Calculations on cubic sodium tetrathiotantalate (Na3TaS4) (space group P-43m, no. 215) with PBEsol yield a static dielectric constant of 3.2.
With PBE, we obtain for Ca6PBiCl6 (space group P4/mmm) a static dielectric constant of 15.4.
With PBEsol, we obtain for Ba2OS (space group R-3m) (-1% biaxial strain in the (0001) plane) a static dielectric constant of 34.5.
Calculations on alpha-quartz SiO2 (space group P3121) (-1% uniaxial strain along [0001]) with PBEsol yield a static dielectric constant of 4.7. Experimentally, unstrained SiO2 (quartz, P3121) has a static permittivity of 4.6 (298 K, at 1 MHz).
With r2SCAN+rVV10, we obtain for rhombohedral ordered Hg0.5Zn0.5Te (space group R3m, no. 160) a static dielectric constant of 15.7.
Calculations on wurtzite aluminum phosphide (space group P6_3mc, no. 186) (+3% axial strain in the [1-100] direction) with PBE yield a static dielectric constant of 10.6. Experiment gives unstrained AlP (zincblende, F-43m) a static permittivity of 9.9.
With PBE, we obtain for monoclinic calcium metavanadate (CaV2O6) (space group C2/m, no. 12) (under an applied pressure of 6 GPa) a static dielectric constant of 21.8. When CaV2O6 (C2/m) at ambient pressure is measured, the static permittivity is 10.2 (ceramic, microwave frequency).
Calculations on In2O3 (space group P-3m1) with PBE (remark: doubtful) yield a static dielectric constant of 45.7.
With r2SCAN+rVV10, we obtain for monoclinic LiCuZrS3 (space group Cm, no. 8) a static dielectric constant of 21.2.
With r2SCAN+rVV10, we obtain for MgTlSb (space group P4/nmm) a static dielectric constant of 30.9.
With r2SCAN+rVV10, we obtain for LiSbS2 (space group C2/c) a static dielectric constant of 62.8.
Calculations on monoclinic gallium(II) sulfide (GaS) (space group C2/m, no. 12) with r2SCAN+rVV10 yield a static dielectric constant of 8.9. Measurements on GaS (P63/mmc) find a static permittivity of 8.63 (average over crystal directions).
Calculations on cubic NaLiSe (space group F-43m, no. 216) with PBE yield a static dielectric constant of 8.6.
Calculations on trigonal YAlN2 (space group P3m1, no. 156) with LDA yield a static dielectric constant of 12.1.
Calculations on hexagonal CsBa2AsBr2 (space group P-6m2, no. 187) with PBE (remark: doubtful) yield a static dielectric constant of 12.7.
Calculations on orthorhombic lead(II) oxide (PbO) (space group Pnma, no. 62) with r2SCAN+rVV10 yield a static dielectric constant of 34.9. Experiment gives PbO (tetragonal, P4/nmm) a static permittivity of 25.9.
With PBEsol, we obtain for diamond (carbon) (under an applied pressure of 1.5 GPa) a static dielectric constant of 5.9. As measured, C (diamond, Fd-3m) at ambient pressure has a static permittivity of 5.5 (298 K).
Calculations on orthorhombic Rb2Ni3S4 (space group Fmmm, no. 69) (-2.25% axial strain in the [010] direction) with PBEsol (remark: doubtful) yield a static dielectric constant of 10.1.
With PBEsol, we obtain for CsCl-type cesium iodide a static dielectric constant of 7.8. In experiments on CsI (Pm-3m), the static permittivity is 6.31.
Calculations on tetragonal Mg2SiGeP4 (space group I-4, no. 82) with PBEsol (remark: doubtful) yield a static dielectric constant of 11.8.
With PBEsol, we obtain for InHF2 (space group P4/mmm) (+3% biaxial strain in the (001) plane) a static dielectric constant of 11.3.
With r2SCAN, we obtain for monoclinic hafnium tetrafluoride (HfF4) (space group C2/c, no. 15) a static dielectric constant of 10.8.
With PBE, we obtain for antifluorite sodium selenide (+2% axial strain in the [001] direction) a static dielectric constant of 7.5.
With r2SCAN+rVV10, we obtain for tetragonal RbICl (space group I4/mmm, no. 139) a static dielectric constant of 7.5.
Calculations on Ra2LaI2Br5 (space group P21/m) with r2SCAN+rVV10 yield a static dielectric constant of 9.1.
With r2SCAN, we obtain for cubic boron nitride (BN) (space group F-43m, no. 216) (-2.4% axial strain in the [110] direction) a static dielectric constant of 6.8. Experiment gives unstrained BN (cubic, F-43m) a static permittivity of 7.1 (300 K, IR reflectivity).
With r2SCAN+rVV10, we obtain for AlF3 (space group P6/mmm) a static dielectric constant of 4.1. Experiment gives AlF3 (R-3c) a static permittivity of 6.
With r2SCAN+rVV10, we obtain for monoclinic AgBi2S3Cl (space group P2_1/m, no. 11) a static dielectric constant of 73.7.
Calculations on monoclinic ordered MoSe1.25Te0.75 (space group Pm, no. 6) (under biaxial strain of -1.5% in the (001) plane, other dimensions fixed) with PBE+D3(BJ) (remark: doubtful) yield a static dielectric constant of 17.0.
Calculations on triclinic BiPSe2S2 (space group P-1, no. 2) with r2SCAN+D4 yield a static dielectric constant of 21.7.
With r2SCAN+rVV10, we obtain for rhombohedral TlYTe2 (space group R-3m, no. 166) a static dielectric constant of 19.7.
Calculations on hexagonal zinc telluride (ZnTe) (space group P6_422, no. 181) with r2SCAN+rVV10 yield a static dielectric constant of 16.2. In the lab, ZnTe (zincblende, F-43m) shows a static permittivity of 10.4.